orthorhombic Al2N5Sc3 (Immm), (001)-oriented surface, 7.6 Å thick film by SCAN → surface electron affinity 2.58 eV
K2LiAlF6 host containing Cr³⁺ dopant ions and held at 8 GPa by our DFT code and PySCF (cRPA) → energy of the ²E state 1.535 eV, Stokes shift of the ⁴T_2 state 0.292 eV, emission energy 1.535 eV
trigonal bismuth sulfobromide (BiSBr) (P3m1) by r²SCAN+rVV10 → theoretical density 5.96 g/cm^3, energy above the convex hull of competing phases 51 meV/atom, cohesive energy per atom 2.97 eV per atom; vs measured: BiSBr (Pnma): density 6.83 g/cm³ (298 K, X-ray)
Heusler GeLiPd2 (Fm-3m) by DFT-PBE → D(E) averaged from about 0.2 eV below to about 0.2 eV above EF 0.461 states/eV per atom, Fermi velocity averaged over the Fermi surface 6.975 10⁵ m/s
elpasolite Cl6Cs2NaSb by HSEsol → magnetization M 0.00 μB per atom
alpha-lithium aluminate (R-3m) by DFT (r2SCAN) → theoretical density 3.43 g/cm^3, energy above the convex hull of competing phases -86 meV/atom; vs measured: density 3.4 g/cm³ (α, theoretical density)
rhombohedral AgAu7CoCu2O2 (R3m) by r²SCAN+rVV10 → spin polarization P of the electric current (P < 0 for minority spin) 0.0 %, root mean square Fermi velocity 10.27 10⁵ m/s, minimum directional plasma frequency 1.31 eV, resistivity–mean free path product 13.1 10⁻¹⁶ Ω m², ρ × λ (best axis) 9.0 10⁻¹⁶ Ω m², (ρλ)_max (worst axis) 176.6 10⁻¹⁶ Ω m²
Al2O3 (R-3), -0.8% biaxial strain in the (0001) plane by PBE0@PBE → calculated bandgap energy 8.52 eV; vs measured: unstrained Al2O3 (phase not stated): band gap 8.8 eV (direct)
HfTa2C3 (P-3m1) by PET-OMat-S (machine-learned potential) → bulk modulus 281 GPa
lithium fluoride (LiF), 3 GPa by PBE+D3(BJ) → cell volume per atom 7.7 Å^3/atom; vs measured: LiF (Fm-3m) at ambient pressure: volume 8.17 Å³/atom (diffraction)
orthorhombic GeNaO4Y (Pnma) by DFT (r2SCAN) (remark: without LO-TO splitting) → highest optical phonon frequency at Γ 839 1/cm
indium phosphide (InP), +1.5% (111) biaxial strain by DFT-PBEsol → cell volume per atom 26.0 Å^3/atom; vs measured: unstrained InP (F-43m): volume 25.03 Å³/atom (diffraction)
rhombohedral HfN2V (R3m) by PET-OMat-S (machine-learned potential) → lowest q = 0 optical phonon frequency ν_opt (minus sign if imaginary) 121.0 1/cm
hexagonal close-packed osmium, 6 GPa by DFT (r2SCAN) → D(E) averaged from about 0.2 eV below to about 0.2 eV above EF 0.544 states/eV per atom, Fermi velocity averaged over the Fermi surface 8.343 10⁵ m/s, orientationally averaged unscreened plasma frequency 8.736 eV, in-plane Drude plasma frequency 8.206 eV, ωp ∥ c 9.709 eV, direction-averaged resistivity scaling figure of merit (ρ0λ) 5.524 10⁻¹⁶ Ω m²
D019 lanthanum trialuminide by DFT (r2SCAN) → theoretical density 4.07 g/cm^3, energy above the convex hull of competing phases -33 meV/atom, cohesive energy per atom 4.17 eV per atom, density of states at the Fermi energy 0.38 per eV per atom; vs measured: density 4.12 g/cm³ (X-ray density)
orthorhombic Bi3O4PbTe2 (Amm2) by DFT (r2SCAN) → theoretical density 8.87 g/cm^3, energy above the convex hull of competing phases 31 meV/atom, cohesive energy per atom 3.51 eV per atom, density of states at the Fermi energy 0.26 per eV per atom
orthorhombic BaMn2O3 (Immm) by DFT-PBE → theoretical density 5.81 g/cm^3, energy above the convex hull of competing phases 159 meV/atom, cohesive energy per atom 4.95 eV per atom
rhombohedral Ni3S2Sc2 (R-3m) by MACE-MPA-0 (machine-learned potential) → cell volume per atom 15.1 Å^3/atom
rock-salt HfN (Fm-3m), +1.6% uniaxial strain along [110], other dimensions held by PET-OMat-S (machine-learned potential) → lowest q = 0 optical phonon frequency ν_opt (minus sign if imaginary) 455.3 1/cm
KNa2BiF6 (Pmn21) by an optimally tuned hybrid with spin-orbit coupling → calculated bandgap energy 7.82 eV
cubic Br6CsGe2Rb (Fm-3m) by HSEsol → calculated bandgap energy 0.76 eV
hexagonal AsRbSr (P63/mmc) by hybrid DFT (HSE06) → calculated bandgap energy 1.36 eV
Ca–P complex in 8-nm-thick Al2Ga18In16N36 by HSE06 with charge correction, with the valence edge from PBE+U shifted to HSE06 → level position in the gap, Et − E_VBM 0.8423 eV
MnNi6GeTe (Amm2) by r²SCAN+rVV10 (remark: the magnetic order is undecided) → magnetization M 0.00 μB per atom
hexagonal As11Sc2Ti8 (P-6m2) by DFT (r2SCAN) → E_form -1.06 eV per atom
monoclinic HfS4SrTl2 (C2/c) by r²SCAN+rVV10, averaged at 300 K → ⟨mh*⟩ 0.35 mₑ
IrCuAl4 (I422), (100) surface, 12.1 Å film by DFT-PBEsol → average nearest-neighbor distance 2.490 Å, slab thickness d between the centres of the outermost atoms 10.80 Å, minimum nearest-neighbour distance 2.437 Å
cubic GeMn3S4 (Pm-3m) by r²SCAN+rVV10 → electron effective mass 0.21 mₑ
layered perovskite La2Li2O10Ti3 by hybrid DFT (HSE06) → calculated bandgap energy 3.61 eV; vs measured: band gap 3.64 eV (powder)
orthorhombic calcium zirconate (Pnma) by DFT (r2SCAN) → ion-clamped dielectric constant 4.27, lowest zone-center optical phonon frequency 92 1/cm, wavenumber of the highest vibrational mode at the Brillouin zone center with TO–LO splitting 770 1/cm, average polar-mode frequency ⟨ω⟩ 138 1/cm
cubic Cu3LuMn4O12 (Im-3) by PBEsol+DMFT at 600 K, paramagnetic → maximum instantaneous local moment along a single axis (DMFT) 2.96 Bohr magnetons, maximum persistent local moment μ_loc (one Cartesian component, paramagnetic DMFT) 2.7 Bohr magnetons, DMFT bandgap Eg in the PM phase 0.0 eV
monoclinic nickel trifluoride (NiF3) (C2/c) by r²SCAN+U → cell volume per atom 10.7 Å^3/atom